When the point defect Wᵢ in Mg₃WN₄ [Pmn2₁, #31] (in the growth regime where the defect forms most readily) is calculated with r²SCAN with HSE06 band edges, the formation energy with Fermi level at valence band top (charge +3) is 0.39 eV, the formation energy with Fermi level at valence band top (charge +2) is 2.54 eV and the formation energy with Fermi level at valence band top (charge +1) is 5.22 eV. When lacroixite (NaAl(PO₄)F) is calculated with r2SCAN meta-GGA, the strongest infrared line is 1050 cm-1, the strongest infrared line's intensity is 897 km/mol, the total infrared intensity is 4868 km/mol and the highest polar longitudinal frequency is 1173 cm-1. When BaMg₂AuSi [Fmm2, #42] is calculated with MS-PBEl, the volume is 25 Å³ per atom. We ran ensemble Monte Carlo (on r²SCAN's valleys corrected by HSE06) on ordered Mg₀.₅Zn₀.₅S [P-4m2, #115] (bands: hse06, direction: fastest, kelvin: 300, field: 100, length: 50) and found that its maximum drift velocity of electrons is 1.60 10⁷ cm/s, its field at which electrons reach 90% of their maximum velocity is 92 kV/cm, its field at the electrons' peak velocity is 120 kV/cm, its fall of the electrons' velocity between the field of its maximum and twice that field is 32 %, its drift velocity of electrons at 100 kV/cm is 1.52 10⁷ cm/s and its mean energy of electrons at 100 kV/cm is 0.141 eV. When the point defect O_Cl in CsAgCl₂ [Cmcm, #63] (Wyckoff position 4c at (0, 0.72, 0.25)) is calculated with r²SCAN+rVV10 with HSE06 band edges (remark: further charges may be stable), the transition level above valence band (0/-1) is 1.65 eV and the transition level below conduction band (0/-1) is 2.14 eV. When SrErCuTe₃ [Cmcm, #63] is calculated with r²SCAN+rVV10, the volume is 29 Å³ per atom. We ran r2SCAN meta-GGA on Y2CoInC [P4/mmm] and found that its nearest neighbours (Co–C) is 1.86 Å, its nearest neighbours (Y–C) is 2.56 Å and its nearest neighbours (Y–In) is 3.16 Å. We ran r2SCAN meta-GGA on CsVSe₂ [C2/c, #15] ((010)-layered antiferromagnetic order) and found that its largest spin moment on one atom is 1.218 μB. When B on N's site in Li3BN2 [P21/c] (site 4e at 0.07 0.56 0.78) is calculated with DD-RSH-CAM, the transition level above valence band (-1/-2) is 4.22 eV and the transition level below conduction band (-1/-2) is 1.70 eV. When Ba2Zn2Se3S [Pm] is calculated with HSE06 hybrid DFT, the theoretical band gap is 3.0 eV. We ran r²SCAN with HSE06 band edges on the point defect V_O in ordered Ba₀.₅Sr₀.₅O [R-3m, #166] (remark: further charges may be stable) and found that its unpaired electrons (charge +2) is 0.00 and its unpaired electrons (charge +1) is 1. We ran HSE06 hybrid DFT on the (0001) surface of WMo3Se4S4 [P3m1] (ending in Se over Mo, Se, Se, Mo, Se, S and W, from the bulk band edges) and found that its surface ionization energy is 5.5 eV. When the (101) facet of CaMoO₄ (calcium molybdenum oxide) [I4₁/amd, #141] (outermost layer O, subsurface Mo, O and 2 O) is calculated with r2SCAN meta-GGA, the surface energy is 0.7 J/m². When Ba₂PtSe [P4/mmm, #123] is calculated with HSE06 hybrid DFT, the theoretical band gap is 1.7 eV. When an AlₓGa₁₋ₓSb (x = 0.1875)/InₓAl₁₋ₓAs (x = 0.125) heterostructure grown on In₀.₅₆₂₅Al₀.₄₃₇₅As(001) is calculated with HSE06 + spin-orbit coupling, the electron barrier from the first layer into the second is -0.243 eV, the hole barrier from the first layer into the second is 1.11 eV, the theoretical first layer's gap is 0.785 eV and the theoretical second layer's gap is 1.65 eV. We ran r2SCAN meta-GGA on SrZnOSe [P63mc] and found that its electron density of states mass is 0.23 m_e, its effective density of conduction states at 300 K is 2.7e+18 per cm³, its distance to the next conduction band is 0.44 eV, its hole mass is 0.96 m_e, its hole density of states mass is 1.7 m_e and its effective density of valence states at 300 K is 5.7e+19 per cm³. We ran PBEsol+DMFT on RhCo₅ [P4/mmm, #123] and found that its largest lasting moment of a d shell in the paramagnet is 0.914 μB, its largest instantaneous moment of a d shell is 1.675 μB and its mass enhancement of the quasiparticles is 2.454. We ran DFT (PBEsol) on Ni2PdZn3 [P4/mmm] and found that its lowest optical phonon at the zone centre (negative if imaginary) is 114.5 cm⁻¹. We ran HSE06 hybrid DFT on CsErSe₂ [R-3m, #166] (remark: 4f levels left out) and found that its theoretical band gap is 2.6 eV. When Sr₄PbSnS₆ [C2/m, #12] is calculated with PET-MAD-S 1.6 (machine-learned potential), the shear modulus (Hill average) is 32.31 GPa, the Young's modulus (Hill average) is 80.54 GPa, the Poisson's ratio (Hill average) is 0.246, the longitudinal speed of sound in a polycrystal is 4.651 km/s, the transverse speed of sound in a polycrystal is 2.698 km/s and the elastic Debye temperature is 296.8 K. When Cs₂KHfOF₅ [I4mm, #107] is calculated with r2SCAN meta-GGA, the energy above hull is 4 meV/atom, the cohesive energy is 4.98 eV/atom, the density is 4.96 g/cm³ and the formation energy with spin-orbit coupling is -3.395 eV/atom. When KAgHfCl₆ [P-31c, #163] is calculated with HSE06 hybrid DFT, the theoretical band gap is 4.5 eV. When PtSi (platinum monosilicide) [C2/m, #12] is calculated with DFT (PBEsol), the density of states within about 0.2 eV of the Fermi level is 0.295 states/eV per atom, the mean Fermi velocity is 10.71 10⁵ m/s, the Drude plasma energy (mean over directions) is 7.766 eV and the resistivity times mean free path, ρλ (mean over directions) is 9.323 10⁻¹⁶ Ω m². In experiments on PtSi (Pnma), the plasma energy is 3.69 eV (film, IR ellipsometry). When rhombohedral Sb2Se3 [R-3m] is calculated with r²SCAN+D4, the energy of formation is -0.3 eV per atom. As measured, Sb2Se3 (Pnma) has a formation enthalpy of -128 kJ/mol (at 298.15 K, by direct synthesis calorimetry).